DFT results

Calculations on TlInCl6(001) surface (space group C2) with DD-RSH-CAM, with the vacuum from r²SCAN+rVV10 yield a surface IP (DD-RSH-CAM) of 9.90 eV and a surface DD-RSH-CAM electron affinity of 4.77 eV. With DD-RSH-CAM, with the vacuum from r²SCAN, we obtain for zinc-blende ZnTe(110) surface a surface IP (DD-RSH-CAM) of 5.88 eV and a surface DD-RSH-CAM electron affinity of 3.26 eV. When it is measured, the surface ionisation energy is 5.75 eV ((110) face). When ZnTe (zincblende, F-43m) is measured, the surface electron affinity is 3.53 eV (300 K). With DD-RSH-CAM, with the vacuum from r²SCAN+rVV10, we obtain for the (100) surface of PbZrSi2O8 (space group Pmma) a surface IP (DD-RSH-CAM) of 9.97 eV and a surface DD-RSH-CAM electron affinity of 5.69 eV.